DFT-r2SCAN predicts that Sr<sub>2</sub>CdTeO<sub>6</sub> in P2<sub>1</sub>/c has a m*<sub>h</sub>,b of 3.4 m₀, a m* of holes at 24° from the normal to (001) of 3.9 m₀ and a hole mass along an axis tilted 11° from [10−1] of 5.4 m₀.
DFT-PBEsol predicts that Cr2Ta2C3 in C2/m (+1% biaxial strain in the (010) plane) (remark: without LO-TO splitting) has a highest-frequency Γ mode without LO–TO splitting of 752 cm^-1.
HSE06 with r2SCAN's spin-orbit shift gives 1L-ZrSSe/1L-WSSe a calculated E<sub>g</sub>(WSSe) of 1.904 eV and a calculated E<sub>g</sub>(ZrSSe) of 1.376 eV.
DFT-r2SCAN predicts that Y3Pd2Zn9 in Immm has a reflectance at a wavelength of 450 nm of 56 %, a reflectance at a wavelength of 550 nm of 61 %, a reflectance at a wavelength of 633 nm of 70 % and a reflectance at a wavelength of 650 nm of 70 %.
SCAN predicts that the titanium sulfide TiS<sub>3</sub> in P2<sub>1</sub>/m has a calculated minimum vertical gap between the valence and conduction bands of 0.48 eV. Measurements on it find a band gap of 1.3 eV.
DFT-r2SCAN predicts that Sc2Ti4Sn3C3 in C2/c has a ΔE<sub>f</sub> of -0.80 eV per atom.
DFT-r2SCAN gives the scandium indium tin carbide Sc<sub>4</sub>InSnC<sub>2</sub> in P-6m2 a Bader partial charge averaged over Sc sites of 1.65 e, a Bader partial charge averaged over In sites of -1.08 e, a Bader partial charge averaged over Sn sites of -1.04 e and a Bader partial charge averaged over C sites of -2.23 e.
HSE06 + SOC gives electrons in SrHCl in P4/nmm a peak thermoelectric power factor per relaxation time at 900 K for a thermopower magnitude of 100 μV/K or more of 16 ×10¹⁰ W/(m K² s).
r2SCAN+rVV10 predicts that Ag<sub>5</sub>SbTe<sub>4</sub> in C2/m has an elastic stiffness constant C<sub>44</sub> of 15.5 GPa, an elastic stiffness constant C<sub>55</sub> of 18.8 GPa, an elastic stiffness constant C<sub>66</sub> of 17.2 GPa, an elastic stiffness constant C<sub>15</sub> of -11.2 GPa, an elastic stiffness constant C<sub>25</sub> of -9.9 GPa and an elastic stiffness constant C<sub>35</sub> of -1.2 GPa.
r2SCAN+rVV10 gives Ba<sub>2</sub>Au intermetallic in P-3m1 a calculated band gap of 0.00 eV.
PET-MAD-S 1.6 (machine-learned potential) gives SrCa<sub>3</sub>Ag<sub>6</sub>In<sub>2</sub> intermetallic in R3m a c<sub>44</sub> of 15.22 GPa, a VRH Poisson's ratio of 0.322, a polycrystalline longitudinal sound velocity of 3.412 km/s, a transverse sound velocity v<sub>t</sub> of the polycrystalline aggregate of 1.749 km/s and a θ<sub>D</sub> from the mean sound velocity of 203.3 K.
r2SCAN+rVV10 gives HgIn4As4Se in R3m (at 300 K) a force from third-order IFCs as % of that from second-order IFCs at classical thermal displacements of 20, a Γ<sub>4ph</sub> as a percentage of Γ<sub>total</sub> for heat-carrying phonons of 30 and a Wigner coherence term as a percentage of total κ<sub>L</sub> of 3.
DFT-PBEsol predicts that BaSrW2O8 in I-4 (remark: doubtful) has an electron effective mass of 1.87 m₀.
LAK predicts that the scandium lutetium oxide Sc<sub>3</sub>LuO<sub>6</sub> in P3m1 has an electron effective mass of 1.09 m₀.
r2SCAN0 predicts that chalcopyrite CuInS<sub>2</sub> has a ΔE<sub>f</sub> of -0.76 eV per atom. Measurements on it find a formation enthalpy of -222 kJ/mol (from 902 to 1,110 K, by Knudsen-cell mass spectrometry).
DFT-r2SCAN gives RhAu<sub>8</sub> intermetallic in I4/mmm a total DOS at the Fermi energy calculated with SOC of 0.50 per eV per atom.
DFT-r2SCAN gives ScMgNi<sub>2</sub> intermetallic in Fm-3m an elastic stiffness constant C<sub>11</sub> of 141 GPa, an elastic stiffness constant C<sub>12</sub> of 90.9 GPa and an elastic stiffness constant C<sub>44</sub> of 56.2 GPa.
r2SCAN+U gives CaMnSiO<sub>4</sub> in Cmcm a ΔE<sub>f</sub> of -2.94 eV per atom.
DFT-r2SCAN gives Ti<sub>3</sub>Pt<sub>2</sub>Ga<sub>2</sub> intermetallic in C2/m a number of electrons in occupied 3d states per Ti atom of 2.8, an occupied Ti 3d band center relative to the Fermi level of -1.95 eV, a number of electrons in occupied 5d states per Pt atom of 8.9, an occupied Pt 5d band center relative to the Fermi level of -4.26 eV, a number of electrons in occupied 4s states per Ga atom of 1.1 and an occupied Ga 4s band center relative to the Fermi level of -7.09 eV.
DFT-PBEsol gives NiCo2Ga3 in P4/mmm (remark: without LO-TO splitting) a highest-frequency Γ mode without LO–TO splitting of 250 cm^-1.
DFT-r2SCAN gives V<sub>3</sub>FeIr<sub>6</sub> intermetallic in P2<sub>1</sub>/m a total DOS at the Fermi energy calculated with SOC of 0.59 per eV per atom and an E<sub>coh</sub> (SOC) of 6.15 eV per atom.
DFT-HSE06 gives inverse spinel NiGa<sub>2</sub>O<sub>4</sub> in Imma a thermal-conductivity-weighted median phonon mean free path at 300 K from HSE06 BTE calculations of 240.6 nm and a relative contribution of four-phonon processes to the scattering of heat-carrying modes at 300 K, from the Boltzmann transport equation with HSE06 of 3.6 %.
r2SCAN with HSE06 band edges gives the point defect V<sub>O</sub> in barium indium tantalum oxide Ba<sub>2</sub>InTaO<sub>6</sub> in Fm-3m (remark: further charges may be stable) a zero-phonon energy for hole capture at a centre of charge +1 of 2.98 eV, a reorganisation energy λ for hole capture by a centre of charge +1 of 1.10 eV, a mean phonon energy ħω for hole capture at q = +1 of 51 meV, a lower-bound Huang-Rhys factor for capture of a hole by the defect with charge +1 of 21.6, a classical activation barrier to radiationless hole capture at a centre of charge +1 of 0.81 eV and an E<sub>em</sub> (radiative h⁺ capture, initial charge +1) of 1.88 eV.
r2SCAN with HSE06 band edges gives the point defect K<sub>Ba</sub> in Ba(ClO<sub>3</sub>)<sub>2</sub>·H<sub>2</sub>O in C2/c (in equilibrium with the phases into which the crystal would decompose) (remark: further charges may be stable) a formation energy at the VBM for charge state 0 of 1.60 eV and a formation energy at the VBM for charge state -1 of 3.37 eV.